We ran r2SCAN+rVV10 on Ca₃Y₃MnSe₈ [R3̄m] and found that its EFG Vzz (Mn) is 0.03 ×10²¹ V/m². We ran r²SCAN on TiPtGe [P-6m2] and found that its electrical resistivity at 300 K is 37.6 uOhm cm. Experiment gives TiPtGe (Pnma) a resistivity of 1085 μΩ cm (polycrystal, 300 K, four-probe). When LaRuIr₂Ga₄ [R3̄m] is calculated with r²SCAN, the interband ε2 at 0.5 eV is 32, the interband ε2 at 0.75 eV is 32, the interband ε2 at 1 eV is 25, the interband ε2 at 1.25 eV is 30, the interband ε2 at 1.5 eV is 26 and the interband ε2 at 2 eV is 15. When ordered In₀.₂₅Al₀.₇₅Sb [P3m1] is calculated with PET-OMat-S (machine-learned potential), the frequency of the lowest Γ-point optical mode (negative values denote imaginary frequencies) is 31.33 cm-1.